Calculated properties

Task: estimate the PBEsol ΔSCF, scaled to measurement result for Sr2LaAlO5 in Ima2 (site: Sr2).
Answer: estimated position of the lowest-energy 4f–5d absorption of trivalent cerium 2.63 eV

Task: estimate the LDA+U result for O on the N site (ON) (5-fold site) in Ca3MnN3 in Cmcm (1 out of 12).
Answer: total magnetization of the cell 1 μ_B and maximum local spin moment 2.999 μ_B

Q: What does LDA give for PF3 in Ama2 (under 0.5 GPa pressure)?
A: The cell volume per atom is 14.7 A^3/atom.

Q: What does HSE06+SOC give for positive charge carriers (holes) in SrTa2O6 in P-31m?
A: The 600 K Seebeck coefficient when doped to 1e+18 carriers per cubic centimeter is 813 μV/K, the 600 K Seebeck coefficient when doped to 1e+19 carriers per cubic centimeter is 614 μV/K, the 600 K Seebeck coefficient when doped to 1e+20 carriers per cubic centimeter is 416 μV/K and the 600 K Seebeck coefficient when doped to 1e+21 carriers per cubic centimeter is 220 μV/K.